Calculations on rock salt GeS (space group #225) with r2SCAN yield a net magnetic moment μ of 0.0 μB per atom.

Calculations on RbTaF6 (space group R-3) with r2SCAN yield a cell volume per atom of 16 Å^3/atom.

With HSE06, we obtain for B3 BeS a formation enthalpy of -1.2 eV atom⁻¹. When it is measured, the formation enthalpy is -233 kJ/mol, or -1.21 eV/atom (298 K, thermochemical tables).

Calculations on LaNiRuSi2 (space group #119) with r2SCAN yield a shear modulus of 78 GPa and a Young's modulus of elasticity of 194 GPa.

With PBEsol, we obtain for PbTiO3 (space group #99) a computed band gap E_g of 1.7 eV.

With VASP (PBE), we obtain for Si in the Ge(001) surface at a strain of +1% and Sb chemical potential Δμ = −0.05 eV a γ_surf of 0.262 J m-2, a chemical potential at which the surface clears of -0.641 eV, a distance to the nearest phase transition of 0.59 eV and a ΔE_seg of 0.0556 eV.

Calculations on SnF4 (space group #139) with PBE yield a formation enthalpy of -2.4 eV atom⁻¹. When it is measured, the formation enthalpy is -1188 kJ/mol, or -2.463 eV/atom (298.15 K).

Calculations on rock-salt BaS (space group Fm-3m) (at 3 GPa) with PBEsol yield a computed band gap E_g of 1.9 eV. Experimentally, BaS (Fm-3m) at ambient pressure has an optical gap of 3.88 eV (at an unstated temperature).